First-principles data

* Cu₂HfP₂ in P3̄m1: r2SCAN meta-GGA cell volume per atom 15.2 Å3/atom
* Fe₃ZnO₆ in R3, transition: Curie: r²SCAN linear response linear-response Curie–Weiss temperature ΘCW -983 K, magnon band width W_mag (linear-response method) 160 meV
* CuSrSb in P6₃/mmc, (101̄3) facet: r2SCAN meta-GGA surface energy per unit area 0.83 J m-2
* TiScGe₂ in Amm2: r2SCAN meta-GGA cell volume per atom 17.4 Å3/atom
* AlBN₂ in P4̄m2, +2% (110) biaxial strain, out-of-plane dimension fixed: DFT (PBEsol) conduction-band effective mass 0.43 m₀
* Fe₂MgSiN₄ in Pmn2₁: r2SCAN meta-GGA ΔHf -0.71 eV per atom
* TlAs₄O₆F in P1: rev-vdW-DF2 density ρ 4.45 g cm⁻³, energy relative to competing phases 52 meV atom⁻¹
* ScZrMo2C4 in P-3m1: DFT (PBEsol) total magnetic moment per atom 0.00 μB/atom
* NbTaC₂ in P4/mmm: PET-MAD-S 1.6 (machine-learned potential) lowest optical-branch frequency at the BZ center (negative for an imaginary mode) 28.78 cm-1
* SrSnS2 in Pm: r²SCAN+rVV10 cell volume per atom 25.2 Å3/atom
* Hf₈Ca₃Li₂N₁₂ in R3̄m: r²SCAN+rVV10, from the optical spectrum free-carrier plasma frequency ωp 4.22 eV
* DyLiSe₂ in R3̄m: r²SCAN+rVV10 cell volume per atom 22.8 Å3/atom
* YAuO2 in P63/mmc: DFT (PBEsol) calculated Eg 2.61 eV
* PdTl₂Cl₄ in P4/mmm: r2SCAN meta-GGA static dielectric constant κ 11.4
* ScNiRhGa4 in P4/mmm: r2SCAN meta-GGA energy relative to competing phases 22 meV atom⁻¹, density of states at the Fermi level 0.25 per eV per atom
* SnGe in F-43m, -1.5% biaxial strain in the (001) plane: DFT-LDA density of states within about 0.2 eV of the Fermi energy 0.055 states/eV per atom
* CuTlLi₂Cl₄ in I4̄2m: r2SCAN meta-GGA ΔHf -1.42 eV per atom
* 3C-silicon carbide, P = 3 GPa: DFT (PBEsol) cell volume per atom 10.2 Å3/atom [observed: SiC (F-43m) at ambient pressure: volume 10.35 Å³/atom (diffraction)]
* tetragonal zirconium dioxide: r2SCAN meta-GGA lowest optical-branch frequency at the BZ center (negative for an imaginary mode) 101.2 cm-1, orientationally averaged electronic relative permittivity εr,∞ 5.073, n∞ (orientational average) 2.252, optical birefringence (extraordinary minus ordinary) -0.132 [observed: electronic permittivity 4.9 (tetragonal, orientation average); ZrO2 (phase not stated): size of the birefringence 0.07; ZrO2 (tetragonal, P42/nmc): refractive index 2.05 (film, visible region, approximate)]
* TaZrB₄ in P6/mmm: DFT (PBE) ΔHf -0.86 eV per atom
* NiZr₂Si₂ in C2/m: r2SCAN meta-GGA ΔHf -0.96 eV per atom
* SnSb₂Se₂Te₂ in R3m, two-dimensional structure, 1-layer-thick film: rVV10 cleavage energy Ecl 0.44 J m-2
* AlGa₃N₄ in I4̄2m: PET-OMAD-S (machine-learned potential) cell volume per atom 11.2 Å3/atom
* Ti₂Co in Fm3̄m: DFT (PBE) density of states within about 0.2 eV of the Fermi energy 1.008 states/eV per atom, ⟨vF⟩ 2.812 10⁵ m/s